{"formula": "MnGaGe (manganese gallium germanide)", "sg": "P4/nmm", "xc": "r2SCAN+rVV10", "ρ [g/cm³]": 7.10, "energy relative to the most stable decomposition products [meV per atom]": 37, "atomization energy per atom [eV atom⁻¹]": 3.65, "DOS(E_F) [per eV per atom]": 0.56}
{"formula": "magnesium scandium sulfide", "sg": "Fd3̄m", "xc": "r2SCAN+rVV10", "formation energy from the elements [eV atom⁻¹]": -2.07}
{"formula": "Sc₃YN (scandium yttrium nitride)", "sg": "Pm3̄m", "xc": "GGA-PBEsol", "remark": "without LO-TO splitting", "highest Γ-point phonon frequency [cm⁻¹]": 300}
{"formula": "boron nitride", "sg": "P6̄m2", "case": "2D form, 3-layer slab", "xc": "DFT-LDA", "cleavage energy [J/m²]": 0.17}
{"formula": "AlB₂N₂P", "sg": "P3m1", "xc": "GGA-PBEsol", "VRH shear modulus G [GPa]": 105.0, "isotropic Young's modulus in the Voigt–Reuss–Hill (VRH) scheme [GPa]": 268.2, "C11 [GPa]": 330.1, "C12 [GPa]": 142.1, "C13 [GPa]": 89.49, "C33 [GPa]": 525.0}
{"formula": "β-tin", "observed": "resistivity = 9.9 μΩ cm (β, single crystal, in the basal plane, 298 K), resistivity = 13.3 μΩ cm (tetragonal, along c, 298 K), electron–phonon coupling constant = 0.72 (inversion of superconducting tunnelling spectra)", "xc": "r²SCAN", "ρ_ph(300 K) in the ab plane [μΩ cm]": 9.469, "phonon contribution to the c-axis resistivity at 300 K [μΩ cm]": 16.54, "electron-phonon coupling strength λ": 0.803, "electronic mean free path ℓ at 300 K [nm]": 8.598}
{"formula": "Te₅Se", "sg": "P2", "case": "(100) face, film 17.4 angstroms in thickness", "xc": "GGA-PBE", "mean nearest-neighbour (NN) spacing [Å]": 2.749, "slab thickness between the outermost nuclei [Å]": 16.21, "closest atom–atom distance [Å]": 2.605}
{"formula": "delafossite copper aluminum oxide", "sg": "R3̄m", "xc": "r²SCAN", "calculated VBM–CBM gap [eV]": 2.25}
{"formula": "GdC₄ (gadolinium carbide)", "sg": "P2₁/c", "xc": "r²SCAN", "largest local moment [Bohr magnetons]": 6.91, "saturation magnetisation μ_0M_s [T]": 0.00, "magnitude of the spin polarization at the Fermi level [%]": 0.0, "energy by which FM order is favored over the best competing order [meV per magnetic atom]": -24}
{"formula": "corundum-type indium oxide", "case": "(0001) face, film 7.4 angstroms in thickness", "observed": "bulk In2O3 (cubic, Ia-3): band gap = 2.8 eV", "xc": "revPBE", "calculated smallest direct gap [eV]": 1.605}
{"formula": "YbCuSb (ytterbium copper antimonide)", "sg": "P6₃/mmc", "xc": "r²SCAN", "shear modulus [GPa]": 38, "E [GPa]": 95}
{"formula": "CuHgInI6", "sg": "C2", "xc": "r2SCAN+rVV10", "formation energy from the elements [eV atom⁻¹]": -0.39}